* AlBaGeH (space group P3m1, No. 156): PET-OMAD-S (machine-learned potential) (remark: without LO-TO splitting) highest phonon wavenumber at q = 0 (without LO–TO splitting) 1229 cm⁻¹; vs experiment: highest zone-centre phonon = 1250 cm⁻¹ (powder, infrared and inelastic neutron scattering)
* SnPtS (space group Pca21, No. 29): r2SCAN (remark: without LO-TO splitting) highest phonon wavenumber at q = 0 (without LO–TO splitting) 330 cm⁻¹